DFT results

BaLaIn$_4$ (space group F-43m, #216) by r²SCAN → field gradient Vzz (Ba) 0.00 ×10²¹ V/m², field gradient Vzz (La) 0.00 ×10²¹ V/m², field gradient Vzz (In) 7.58 ×10²¹ V/m², field gradient's asymmetry (In) 0.00, quadrupole coupling size (In) 142 MHz, highest NQR line (In) 23.6 MHz
BaNi(SeO3)2 (space group Pnma) by r2SCAN+U → electrons per atom (filled shells, O 2p) 5.0, band centre from the valence band top (filled shells, O 2p) -2.79 eV
YMnGaO$_5$ (space group Pbam, #55), at a temperature of 600 K by r2SCAN+U → cubic forces at classical thermal displacements percent of harmonic 19, four phonon percent of heat carrying phonons scattering 5, tunnelling percent of conductivity 14
K3Na3MnCl8 (space group R-3m) by r2SCAN+U+rVV10 → effective density of valence states at 300 K 7.2e+20 per cm³, distance to the next valence band of its spin 0.00 eV, distance to the valence top of the other spin 1.04 eV
Na$_5$ReO$_6$ (space group C2/m, #12) by r²SCAN → mean electron effective mass 2.10 m_e
Cu$_2$ZnSiSe$_4$ (space group Pmn2$_1$, #31), Se 3d5/2 level by HSE06 → binding energy from the valence band top 53.59 eV
Co$_3$PdTe$_8$ (space group C2/m, #12) by r2SCAN+rVV10 → elastic constant (C44) 32.9 GPa, elastic constant (C55) 17.8 GPa, elastic constant (C66) 17.6 GPa, elastic constant (C15) -0.7 GPa, elastic constant (C25) 11.7 GPa, elastic constant (C35) -12.9 GPa
(NH$_4$)$_2$Nd$_2$(CO$_3$)(C$_2$O$_4$)$_3$·2H$_2$O (space group P-1, #2) by r2SCAN+rVV10 → formation energy -1.44 eV/atom
K$_4$ZrO$_4$ (space group P-1, #2) by r²SCAN → energy above hull 0.0 meV/atom, cohesive energy 4.52 eV/atom, density 2.81 g/cm³
Nb$_{11}$Os (space group Immm, #71), at 6 GPa by PBEsol → lowest optical phonon at the zone centre (negative if imaginary) 119.2 cm⁻¹
SrAuIn$_5$ (space group P4/mmm, #123) by r²SCAN → absorption of a small sphere in water (400 to 700 nm) 13 μm²/μm³, absorption of a small sphere in water (700 to 1350 nm) 3.1 μm²/μm³
2H-ScCuO$_2$ by HSE06 → volume 12.9 Å³/atom; vs observed: volume 12.78 Å³/atom (200 K, diffraction)
MgAg$_4$Zn$_8$ (space group Pmm2, #25) by r²SCAN → permittivity at 633 nm (ε1) -14, permittivity at 633 nm (ε2) 14
(11-1)-oriented CuAlTeSe surface (space group Cc, #9), Se-terminated, with Al beneath, from the bulk band edges by HSE06 → surface ionization energy 5.61 eV
MgZnS$_2$ (space group Cm, #8) by r²SCAN → strongest Raman line 99 cm-1, strongest Raman line percent of area 20, strongest Raman line efficiency 11 ×10⁻⁹ per cm per sr, total Raman efficiency 56 ×10⁻⁹ per cm per sr, mean electronic permittivity 4.52
CuI (space group C2/m), (20-1) surface by r2SCAN+rVV10 → surface energy 0.14 J/m2
TiRuCoGa (space group F-43m, #216), at 4 GPa by SevenNet-0 (machine-learned potential) (remark: without LO-TO splitting) → highest zone-center phonon frequency 196 cm-1
Cu3Au-type NbIr$_3$, +3% uniaxial strain parallel to [111] by PBEsol → lowest optical phonon at the zone centre (negative if imaginary) 116.5 cm⁻¹
Na$_3$VOS$_3$ (space group Cmc2$_1$, #36) by r²SCAN → bulk over shear modulus 2.13, longitudinal sound speed 4.63 km/s, transverse sound speed 2.49 km/s, mean sound speed 2.78 km/s, Debye temperature 299 K, minimum lattice thermal conductivity 0.70 W/(m K)
AgCuZnSiTe4 (space group #82), (1 1 0) facet, top layer a half-occupied layer of AgCuTe2, then Te, from the bulk band edges by r2SCAN+rVV10 → surface electron affinity 4.67 eV
Na2CuMgF6 (space group P21/c) by r2SCAN+U → nearest neighbours (Cu–F) 1.90 Å, nearest neighbours (Mg–F) 1.96 Å, nearest neighbours (Na–F) 2.28 Å
Fe$_9$In$_3$O$_{16}$ (space group P1, #1) by r2SCAN+U → net magnetic moment 0.00 μB/atom
SrNa$_2$S$_2$ (space group P-3m1, #164) by MS0 → calculated band gap 3.91 eV
YZn$_3$As$_3$ (space group P6$_3$/mmc, #194) by r²SCAN → hole mass (in the ab plane) 0.32 m_e, hole mass (along c) 0.73 m_e
La$_3$ThN$_4$ (space group Cmmm, #65) by r²SCAN → reflectance (450 nm) 20 %, reflectance (550 nm) 20 %, reflectance (633 nm) 17 %, reflectance (650 nm) 16 %
Cd3ZnSe4 (space group P-43m), Se vacancy by r2SCAN+rVV10 with HSE06 band edges → transition level above valence band (+2/0) 0.83 eV, transition level below conduction band (+2/0) 0.87 eV
Sr$_2$CdReO$_6$ (space group C2/m, #12) by r2SCAN shifted to the HSE06 gap → refractive index at 589 nm (along b) 1.94, refractive index at 589 nm (at 21° from a) 2.14, refractive index at 589 nm (at 56° from c) 2.20
brannerite-type ZnV2O6 (space group C2/m) by r²SCAN → mean on site force constant (Zn) 119 N/m, mean on site force constant (V) 632 N/m, mean on site force constant (O) 251 N/m
Ba$_2$V$_2$O$_5$ (space group P4/mmm, #123) by r²SCAN → width of the clear window above the lowest plasmon 0.31 eV, width of the hyperbolic range of photon energy 0.51 eV, chroma C* 11, lightness L* 47, redness a* -3, yellowness b* -11
Pt$_2$B (space group Fddd, #70) by r²SCAN → unscreened plasma energy of free electrons 5.66 eV, plasmonic quality −ε1/ε2 at 633 nm 0.34, sunlight absorbed by an opaque piece 37 %, daylight through a 10 nm film 26 %, mean interband ε2 from 800 to 2500 nm 38
Cs2Se2Cl (space group C2/m) by r2SCAN+rVV10 → reflectance (450 nm) 17 %, reflectance (550 nm) 12 %, reflectance (633 nm) 18 %, reflectance (650 nm) 19 %
BaPtGe$_3$ (space group I4mm, #107) by r²SCAN → interband ε2 (3 eV) 16, interband ε2 (5 eV) 7.9